Task: estimate the MS2 result for Mg₂Cd₂S₂TeSe (Pm).
Answer: calculated band gap 1.68 eV

Task: estimate the HSE06 result for Si₂S₃O (C2) ((010) plane strained biaxially by +1%).
Answer: calculated band gap 4.50 eV

Task: estimate the HSE06 result for BaSrPrSbO6 (F-43m) (remark: 4f levels left out).
Answer: calculated band gap 5.33 eV

Q: What does r2SCAN+rVV10 give for Tl₂SrMgCl₆ (R3̄)?
A: The calculated band gap is 4.63 eV.

Q: What does HSE06 give for HfPtGe (Pnma)?
A: The calculated band gap is 0.00 eV.

Q: What does PBEsol give for NiTaNb2W4 (C2/m) (on the lattice of TiTaNb2W4)?
A: The calculated band gap is 0.00 eV.

Task: estimate the HSE06 result for silicon monosulfide (SiS) (Cmcm).
Answer: calculated band gap 0.74 eV

Q: What does LDA give for MgIrZn (I4mm)?
A: The calculated band gap is 0.00 eV.

Q: What does LAK give for In₂B₂P₃As (R3m)?
A: The calculated band gap is 0.00 eV.

Task: estimate the rVV10 result for TaWSe₃Te (P3m1) (+1.5% shear deformation between [0001] and [11̄00]).
Answer: calculated band gap 0.00 eV

Q: What does HSE06 give for RbLi₂LaCl₆ (R3̄)?
A: The calculated band gap is 6.77 eV.

Task: estimate the PBEsol result for V3Ru2Ir (C2/m) (on the lattice of V3Co2Ir).
Answer: calculated band gap 0.00 eV

Task: estimate the HSE06 result for Sn₃(PO₄)F₃ (R3).
Answer: calculated band gap 4.92 eV
Experimentally, it has a band gap of 4.31 eV (powder, 295 K, diffuse reflectance).

Task: estimate the r2SCAN result for PbNi2F6 (P-31m).
Answer: calculated band gap 2.97 eV

Task: estimate the r2SCAN result for RuTeSe (Pbca).
Answer: calculated band gap 0.86 eV

Task: estimate the HSE06 result for BaAgBiTe₃ (P2₁/m).
Answer: calculated band gap 1.29 eV